DFT results

We ran r2SCAN on YbZnPb (P63mc) and found that its absorptive part of the interband relative permittivity at 0.5 eV is 31, its absorptive part of the interband relative permittivity at 0.75 eV is 31, its absorptive part of the interband relative permittivity at 1 eV is 21, its absorptive part of the interband relative permittivity at 1.25 eV is 23, its absorptive part of the interband relative permittivity at 1.5 eV is 20 and its absorptive part of the interband relative permittivity at 2 eV is 27.

When BaAu5 (P6/mmm) is calculated with PBEsol + SOC, the electron-phonon coupling strength is 0.47, the relative contribution of the three lowest phonon branches to λ is 34 %, the superconducting transition temperature is 0.38 K, the Tc^aniso is 0.43 K, the critical temperature Tc estimated with McMillan's equation is 0.44 K and the superconducting transition temperature from the Allen–Dynes formula is 0.45 K. Measurements on BaAu5 (P6/mmm) find a superconducting temperature of 0.7 K.

When CrNiPt2 (Pmmm) is calculated with r2SCAN, the magnetic moment per atom is 0.00 Bohr magnetons per atom.

When Ga3O3(PO4) (R3m) is calculated with r2SCAN, the highest polar longitudinal optical phonon frequency is 1207 cm⁻¹.

When ZrRu6AlC2 (Fm-3m) is calculated with HSE06, the computed band gap is 0.00 eV.

When V(SO4)2 (C2/m) is calculated with r2SCAN+U+rVV10, the magnetic moment per atom is 0.09 Bohr magnetons per atom.

We ran r2SCAN+rVV10 on MnNbS5 (P21/m) and found that its Mn-site Vzz is 0.68 ×10²¹ V/m², its (Vxx − Vyy)/Vzz at the Mn site is 0.69, its Mn quadrupolar coupling constant CQ (absolute value) is 5.40 MHz, its highest ν_NQR(Mn) is 1.50 MHz, its Nb-site Vzz is -2.41 ×10²¹ V/m² and its (Vxx − Vyy)/Vzz at the Nb site is 0.30.

When CoPt3Al12 (P4/mmm) is calculated with PBEsol, the atomic volume is 14.4 Å3/atom.

When NaLiAl2Te4 (I-4) (temperature: 300 K) is calculated with r2SCAN+rVV10, the intragrain lattice thermal conductivity along a for a grain size of 100 nm is 1.2 W m-1 K-1, the intragranular κ_lat along the b axis (grain size 100 nm) is 1.2 W m-1 K-1 and the lattice thermal conductivity along the c axis within a single 100 nm grain is 1.1 W m-1 K-1.

We ran r2SCAN+rVV10 on AgMn2InTe4 (I-42m) and found that its distance between the nearest manganese and tellurium atoms is 2.71 Å, its distance between the nearest silver and tellurium atoms is 2.78 Å and its distance between the nearest indium and tellurium atoms is 2.80 Å.

When La4AgGeN (Cmcm) is calculated with r2SCAN, the ωp is 0.61 eV, the root mean square (RMS) electron velocity on the Fermi surface is 2.23 ×10⁵ m/s, the bulk resistivity × electron mean free path is 328 ×10⁻¹⁶ Ω m², the minimum plasma frequency is 0.53 eV, the maximum plasma frequency is 0.73 eV and the resistivity–mean free path product along the best axis is 261 ×10⁻¹⁶ Ω m².

When Bi substituting for Sb (site 1 of 2) in In7P2As2Sb3 (I-4m2) (1 in 6) is calculated with HSE06, the computed highest occupied to lowest unoccupied eigenvalue gap is 0.154 eV.

We ran r2SCAN with HSE06 band edges on the hydrogen interstitial (H_i) in SbP5O14 (Pnma) and found that its (−1/+1) thermodynamic transition level above the valence band edge is 3.74 eV and its (−1/+1) thermodynamic transition level below the conduction band edge is 2.59 eV.

When Sr3Ga2Ge3 (Cmcm) is calculated with r2SCAN, the atomic volume is 25.4 Å3/atom.

When Y2ZnGa9 (P4/mmm) is calculated with r2SCAN, the absorptive part of the interband relative permittivity at 3 eV is 13 and the absorptive part of the interband relative permittivity at 5 eV is 4.7.

When CaLaBiTe (R3m) is calculated with HSE06 + SOC, the undoped Seebeck coefficient at room temperature in the density-of-states scattering model is 93 uV/K, the undoped Seebeck coefficient at 600 K in the density-of-states scattering model is 24 uV/K and the undoped Seebeck coefficient at 900 K in the density-of-states scattering model is -6 uV/K.

When electron carriers in TlTmSe2 (R-3m) is calculated with r2SCAN + SOC, the thermopower at room temperature for a doping level of 1e+18 cm⁻³ is -612 uV/K, the thermopower at room temperature for a doping level of 1e+19 cm⁻³ is -414 uV/K, the thermopower at room temperature for a doping level of 1e+20 cm⁻³ is -220 uV/K and the thermopower at room temperature for a doping level of 1e+21 cm⁻³ is -63 uV/K.

We ran r2SCAN on CaO2 (C2/c) and found that its electron Fröhlich coupling constant is 4.45, its conduction-band polaron binding energy is 271 meV and its average LO phonon energy is 56 meV.

When BaLa4S5 (C2/m) is calculated with r2SCAN+rVV10, the real part of the dielectric function at 633 nm is -1.1 and the ε2 at 633 nm is 1.7.

When the Mo9O23F8(001) surface (P1) is calculated with r2SCAN+U+rVV10, the surface energy γ is 0.10 J m⁻².

We ran r2SCAN on SrMn2Ge2 (I4/mmm) and found that its modulus of rigidity is 50.6 GPa, its elastic modulus is 120 GPa, its ν is 0.18, its density is 5.62 g/cc, its bulk modulus is 63.1 GPa and its universal anisotropy index A^U is 0.17.

We ran r2SCAN+rVV10 on cubic ZnSe(110) on top of hexagonal GaN(11-20) and found that its ideal work of separation (W_sep) is 0.700 J m⁻², its smallest cross-interface atomic separation is 2.03 Å and its dipole-induced potential shift at the interface is 0.0102 eV.

When a neutral Pd-on-Ag antisite in ScPd2AgGa2 (P-3m1) (36-atom cell) is calculated with r2SCAN, the D(E) averaged from about 0.4 eV below to about 0.4 eV above EF is 0.416 states/eV per atom.

When the nitrogen self-interstitial (N_i) in Mg2GaPN4 (Pmn21) (at the allowed chemical potentials that minimize its formation energy) is calculated with r2SCAN with HSE06 band edges, the energy of formation for net charge +1 with the electron chemical potential at the VBM is 3.49 eV, the energy of formation for net charge 0 with the electron chemical potential at the VBM is 3.57 eV and the energy of formation for net charge -1 with the electron chemical potential at the VBM is 5.73 eV.

When UNi2Si2 (I4/mmm) is calculated with r2SCAN, the largest local moment is 2.13 μB, the μ0M is 0.00 T, the spin polarization ratio at the Fermi energy (absolute value) is 0.00 % and the ferromagnetic stabilization energy relative to the lowest competing magnetic order is -102 meV per magnetic atom.

We ran r2SCAN with HSE06 band edges on Li on Zn's site in BeZnSi2As4 (I-4) and found that its (−1/0) thermodynamic transition level above the valence band edge is 0.05 eV and its (−1/0) thermodynamic transition level below the conduction band edge is 1.71 eV.

We ran r2SCAN on CoPS (Pmn21) (under uniaxial strain of +2% in the [100] direction, other dimensions fixed) and found that its computed band gap is 0.47 eV. Experimentally, unstrained CoPS (pyrite-type derivative, tetragonal) has a band gap of 0.4 eV (298 K).

We ran r2SCAN on La2Pd5Zn2 (P4/mmm) and found that its Zn-site Vzz is -2.99 ×10²¹ V/m², its (Vxx − Vyy)/Vzz at the Zn site is 0.00, its Zn quadrupolar coupling constant CQ (absolute value) is 8.82 MHz and its highest ν_NQR(Zn) is 2.64 MHz.

We ran r2SCAN+rVV10 on BaLa4S6 (Cmcm) and found that its per-atom electron population of the occupied Ba(5p) states is 6.0, its Ba 5p-band center vs. EF (occupied states) is -13.91 eV, its per-atom electron population of the occupied La(5d) states is 1.9, its per-atom electron population of the occupied La(4f) states is 0.2, its La 4f-band center vs. EF (occupied states) is -2.93 eV and its per-atom electron population of the occupied S(3p) states is 4.7.

We ran PBEsol on Al5P2As2Bi (R3m) (-1.5% biaxial strain parallel to (0001)) and found that its lowest optical phonon frequency at Γ (imaginary shown as negative) is 30.55 cm⁻¹.

We ran LDA on alpha-PbO (P4/nmm) (-1.5% uniaxial strain along [001]) and found that its atomic volume is 18.7 Å3/atom. In experiments on unstrained PbO (P4/nmm), the volume is 19.65 Å³/atom (30 K, diffraction).

When Li4CaZn (P-6m2) is calculated with r2SCAN, the heat of formation is -0.06 eV/atom.